| Element | First ionization energy (eV) |
|---|---|
| nitrogen | 14.53 |
| oxygen | 13.62 |
| fluorine | 17.42 |
| neon | 21.56 |
| sodium | 5.14 |
| magnesium | 7.65 |
| aluminum | 5.99 |
| silicon | 8.15 |
| phosphorus | 10.49 |
| sulfur | 10.36 |